Calculated properties

With r2SCAN meta-GGA, we obtain for rock-salt AgCl (at 6 GPa) a volume of 19 Å³ per atom. Experiment gives AgCl (Fm-3m) at ambient pressure a volume of 21.33 Å³/atom (diffraction).
With r2SCAN+U, we obtain for Fe3 Ga1 O6 (Pna2_1) a volume of 11 Å³ per atom.
Calculations on I2 Lu2 Sb1 (P-3m1) with r2SCAN+rVV10 yield a volume of 32 Å³ per atom.
Calculations on Mn2CoNiGe2 (Pmc21) with r2SCAN meta-GGA yield a volume of 13 Å³ per atom.
With PET-OMAD-S (machine-learned potential), we obtain for As1 Ga1 In2 P2 (I-4m2) a volume of 24 Å³ per atom.
Calculations on Br3 Ge1 K1 (R3c) with r2SCAN+rVV10 yield a volume of 34 Å³ per atom.
With GGA-PBE, we obtain for Cu3 Ga2 Ge3 Y4 (P-6m2) a volume of 20 Å³ per atom.
Calculations on Cu1 Li1 S3 Zr1 (Cmcm) with r2SCAN+rVV10 yield a volume of 18 Å³ per atom.